Calculated properties

* Zn<sub>3</sub>Mo<sub>2</sub>O<sub>9</sub> (P2<sub>1</sub>/m, no. 11): r2SCAN volume 14.6 Å³/atom; vs observed: volume = 14.68 Å³/atom (diffraction)
* Nb<sub>2</sub>CSi(11-20) surface (P6<sub>3</sub>/mmc, no. 194), 4.8 Å film: rev-vdW-DF2 density of states within about 0.2 eV of the Fermi level 0.392 states/eV per atom
* NbRhSi (Pnma, no. 62): r2SCAN elastic constant (C44) 138 GPa, elastic constant (C55) 133 GPa, elastic constant (C66) 157 GPa
* MgZn3Se4 (I-42m): r2SCAN shear modulus 25.7 GPa, Young's modulus 67.5 GPa, Poisson ratio 0.31, density 4.72 g/cm³, hydrostatic bulk modulus 60.8 GPa, universal anisotropy index 0.85
* KZnUTe3 (P21/m): r²SCAN+rVV10 energy above hull 49 meV/atom, cohesive energy 3.65 eV/atom, density 5.75 g/cm³, formation energy with spin-orbit coupling -0.938 eV/atom
* Rb<sub>2</sub>MnSnI<sub>6</sub> (R-3, no. 148): r²SCAN+U+rVV10 shifted to the HSE06 gap refractive index at 589 nm (across c) 2.46, refractive index at 589 nm (along c) 2.41
* Hg<sub>3</sub>Ag (Cmmm, no. 65): HSE06 calculated band gap 0.00 eV
* La<sub>2</sub>Ta<sub>2</sub>O<sub>7</sub>F<sub>2</sub> (C2/m, no. 12): r2SCAN electrons per atom (filled shells, O 2p) 4.9, band centre from the valence band top (filled shells, O 2p) -2.14 eV, electrons per atom (filled shells, F 2p) 5.5, band centre from the valence band top (filled shells, F 2p) -3.25 eV
* V<sub>5</sub>GeB<sub>2</sub> (I4/mcm, no. 140): r2SCAN electrons per atom (filled shells, V 3d) 3.9, band centre from the Fermi level (filled shells, V 3d) -1.78 eV, electrons per atom (filled shells, Ge 4s) 1.3, band centre from the Fermi level (filled shells, Ge 4s) -9.59 eV, electrons per atom (filled shells, Ge 4p) 3.2, band centre from the Fermi level (filled shells, Ge 4p) -3.42 eV
* LaC<sub>6</sub>N<sub>9</sub> (lanthanum dicyanamide) (Cmcm, no. 63): r2SCAN strongest Raman line 2298 cm-1, strongest Raman line percent of area 17, strongest Raman line efficiency 320 ×10⁻⁹ per cm per sr, total Raman efficiency 1800 ×10⁻⁹ per cm per sr, mean electronic permittivity 2.98
* Sr3Te2S (P-3m1), electrons: HSE06 + spin-orbit coupling highest power factor over relaxation time (300 K) 10 ×10¹⁰ W/(m K² s), highest power factor over relaxation time (600 K) 28 ×10¹⁰ W/(m K² s), highest power factor over relaxation time (900 K) 50 ×10¹⁰ W/(m K² s)
* wolframite-type MgWO4 (P2/c): r²SCAN+U electronic permittivity behind the polarons 4.06, static permittivity behind the polarons 13.3, mean energy of the longitudinal polar phonons 80 meV